Computed values

Formula & Symmetry & System & Functional & Remark & Result & observed \\
\hline
BaYAl & Cmcm & - & r2SCAN+rVV10 & - & nearest neighbours (Al–Al) 2.68 Å; nearest neighbours (Y–Al) 3.10 Å; nearest neighbours (Ba–Al) 3.55 Å & - \\
Y3Cu2Al & P4/mmm & - & DFT-r2SCAN & - & elastic constant (C11) 113 GPa; elastic constant (C12) 45.6 GPa; elastic constant (C13) 54.3 GPa; elastic constant (C33) 108 GPa; elastic constant (C44) 42.2 GPa; elastic constant (C66) 47.2 GPa & - \\
V2TeSe3 & Pm & - & r2SCAN+rVV10 & - & site moments (Te) -0.14 μB & - \\
YRh2(110)/Cs2PtCl6(110) interface & - & - & r2SCAN+rVV10 & this method failed a lab check: work of separation & work of separation 1.87 J/m² & - \\
Ca3Y3MgS8 & R-3m & - & DFT-r2SCAN & - & field gradient Vzz (Ca) -0.77 ×10²¹ V/m²; field gradient's asymmetry (Ca) 0.89; quadrupole coupling size (Ca) 0.757 MHz; highest NQR line (Ca) 0.148 MHz; field gradient Vzz (Y) 2.65 ×10²¹ V/m²; field gradient's asymmetry (Y) 0.81 & - \\
C3Si & Pmma & +4.5% biaxial strain in the (001) plane & r2SCANh & - & computed smallest direct gap 1.572 eV; energy relative to the unstrained cell 59.54 meV/atom; mean in-plane stress, positive in tension 24.90 GPa & - \\
Ta2MoLi & P4/mmm & - & DFT-HSE06 & - & volume 16.0 Å³/atom & - \\
palladium sulfite (PdSO3) & P2_1/m & - & r2SCAN+rVV10 & - & electron mass (along c) 0.28 m_e; electron mass (along b) 0.35 m_e & - \\
C4H9N7 & P2_1/m & - & rVV10 & - & lattice constant a 7.045 Å; lattice constant b 6.664 Å; lattice constant c 7.621 Å; density 1.449 g/cm³; mean distance to the nearest neighbour 1.143 Å; β of the conventional cell 96.38 ° & a = 7.004, b = 7.018, c = 7.719 Å (single crystal, 273.15 K, single-crystal X-ray diffraction, on the paper's own axes) \\
NbW2 & I4/mmm & - & DFT-r2SCAN & - & plasma frequency 6.84 eV; rms Fermi velocity 9.15 ×10⁵ m/s; resistivity times mean free path 9.95 ×10⁻¹⁶ Ω m²; lowest plasma frequency 6.36 eV; highest plasma frequency 7.06 eV; resistivity times mean free path along best axis 9.30 ×10⁻¹⁶ Ω m² & - \\
perovskite neodymium manganite & - & - & DFT-HSE06 & 4f levels left out & computed band gap 1.51 eV & - \\
AgAlSTe & C2 & C2 configuration & PBEsol+D3(BJ) & - & mean electron mass 0.18 m_e & - \\
BaAg2SiSTe3 & Cm & - & DFT-HSE06 & - & computed widest gap near the Fermi level 1.583 eV; computed gap between filled and empty levels 1.583 eV & - \\
AlB2-type ThAl2 & - & - & DFT-r2SCAN & - & field gradient Vzz (Th) 0.55 ×10²¹ V/m²; field gradient's asymmetry (Th) 0.00; quadrupole coupling size (Th) 41.5 MHz; highest NQR line (Th) 12.5 MHz; field gradient Vzz (Al) 0.16 ×10²¹ V/m²; field gradient's asymmetry (Al) 0.00 & - \\
TiSTe & P-3m1 & -4.5% biaxial strain parallel to (0001), zero out-of-plane strain & r2SCAN+rVV10 & - & lowest optical phonon at the zone centre (negative if imaginary) 39.52 cm⁻¹ & - \\
BaMgLa2O5 & Immm & - & DFT-r2SCAN & without LO-TO splitting & top optical phonon 698 cm-1 & - \\
Mg3VN2Se2 & P2_1 & - & r2SCAN+rVV10 & the magnetic order is undecided & largest atomic moment 0.70 μB; magnetisation 0.09 T; lead of parallel spins over the best other order 0.0 meV per magnetic atom & - \\
LiMnO(PO4) & P-1 & - & r2SCAN+U & - & energy of formation -2.27 eV/atom & - \\
InGa2Sb3 & Cc & gallium vacancy (VGa), Wyckoff position 4a (0.5, 0.25, 1.0) & r2SCAN+rVV10 with HSE06 band edges & further charges may be stable & unpaired electrons (charge +1) 0.00; unpaired electrons (charge 0) 1; unpaired electrons (charge -3) 0.00 & - \\
YPd3Al9 & R32 & - & DFT-r2SCAN & - & plasma frequency 3.46 eV; rms Fermi velocity 7.20 ×10⁵ m/s; resistivity times mean free path 30.6 ×10⁻¹⁶ Ω m²; lowest plasma frequency 3.26 eV; highest plasma frequency 3.55 eV; resistivity times mean free path along best axis 29.2 ×10⁻¹⁶ Ω m² & - \\
half-Heusler TiNiPb & - & - & DFT-r2SCAN & - & r2SCAN gap without the coupling 0.41 eV & - \\
FrH2AsO4 & Fdd2 & - & r2SCAN shifted to the HSE06 gap & - & onset of direct absorption at 1 per μm 6.17 eV; computed onset above band gap 0.38 eV; onset of direct absorption at 10 per μm 7.08 eV; direct absorption at 589 nm 0.00 per μm; efficiency of an ideal solar cell 0.5 μm thick by direct absorption 0.0 % & - \\
Bi2RuFeO6 & P4/mmm & 20 GPa & CHGNet 0.3.0 (machine-learned potential) & - & volume 11.4 Å³/atom & - \\
HgCdAsCl & Pmma & - & DFT-HSE06 & - & computed band gap 1.94 eV & - \\
Rb2Ca2Si3O9 & Pc & - & DFT-r2SCAN & signs depend on the cell's orientation & ions' part of the Pockels coefficient (r23) 0.96 pm/V; ions' part of the Pockels coefficient (r33) -0.59 pm/V; ions' part of the Pockels coefficient (r42) 0.30 pm/V; ions' part of the Pockels coefficient (r21) 0.63 pm/V; ions' part of the Pockels coefficient (r51) -0.18 pm/V; ions' part of the Pockels coefficient (r53) 0.33 pm/V & - \\
TaMo2S6 & Cm & - & rev-vdW-DF2 & - & energy of formation -1.09 eV/atom & - \\
NdNi4Cd & F-43m & - & DFT-r2SCAN & - & unscreened plasma energy of free electrons 3.17 eV; lowest plasmon 11.51 eV; plasmonic quality −ε1/ε2 at 633 nm 0.47; sunlight absorbed by an opaque piece 39 %; daylight through a 10 nm film 28 %; mean interband ε2 from 800 to 2500 nm 49 & - \\
FrCe2Br8 & P-1 & - & r2SCAN+U & - & energy above hull 45 meV/atom; density 4.41 g/cm³ & - \\
AgAsS2 & R-3 & - & r2SCAN with spin–orbit coupling & - & undoped carriers of each sign (900 K) 2.4e+16 per cm³ & - \\
Hf4Co2NiPd & Pmm2 & 1/1 superlattice & LAK & doubtful: it includes the strain energy of another functional's geometry & energy of formation -0.26 eV/atom & - \\
ZrPd4Zn2In & P4/mmm & - & DFT-r2SCAN & - & interband ε2 (0.5 eV) 44; interband ε2 (0.75 eV) 29; interband ε2 (1 eV) 24; interband ε2 (1.25 eV) 18; interband ε2 (1.5 eV) 15; interband ε2 (2 eV) 11 & - \\
Rb3ZnCl5 & I4/mcm & - & r2SCAN+rVV10 & - & energy above hull 0.0 meV/atom; cohesive energy 3.26 eV/atom; density 3.15 g/cm³ & - \\